DFT results

## SO2 (Aea2), at 2 GPa
GW (G₀W₀@r2SCAN) results
calculated minimum direct band gap: 6.909 eV

## In5PAs2Sb2 (Imm2), +2.4% shear strain between [100] and [001]
SCAN0 results
remark: doubtful: the step to a band edge, which was taken from another method's bands, may not hold here
calculated minimum direct band gap: 0.846 eV

## Cd4SSeTe2 (R3m), +1% biaxial strain in the (0001) plane
r2SCAN+rVV10 results
calculated minimum direct band gap: 0.505 eV

## spinel ZnGa2O4 (Fd-3m)
HSE03 results
calculated minimum direct band gap: 4.348 eV

## LiNb3O8 (Cm), at 4 GPa
DFT (PBEsol) results
calculated minimum direct band gap: 2.558 eV
lab value: LiNb3O8 (P21/c) at ambient pressure: band gap 3.89 eV (powder, optical absorption edge)

## Ga2AlPAs2 (I-4m2), +1.6% biaxial strain in the (001) plane
HSE06 hybrid DFT results
calculated minimum direct band gap: 1.977 eV

## Na2Li2ZrO4 (C2/m)
RS-DDH+SOC results
calculated minimum direct band gap: 6.378 eV

## CsPbTlCl6 (P312)
r2SCAN meta-GGA results
calculated minimum direct band gap: 2.527 eV

## Mg3Zn3S2Te3Se (Cm), -1% uniaxial strain along [010]
N12-SX results
calculated minimum direct band gap: 2.530 eV

## ScAlN2 (I41/amd)
optPBE-vdW results
calculated minimum direct band gap: 1.156 eV

## Zr3S2Se4 (P-3m1), +1% biaxial strain in the (0001) plane
HSE06+D3(BJ) results
calculated minimum direct band gap: 1.373 eV
energy relative to the unstrained structure: 2.208 meV per atom
average in-plane stress (σ_xx + σ_yy)/2 (tensile > 0): 1.516 GPa

## Te2Se (R3m), at 1.5 GPa
M06-SX results
calculated minimum direct band gap: 1.066 eV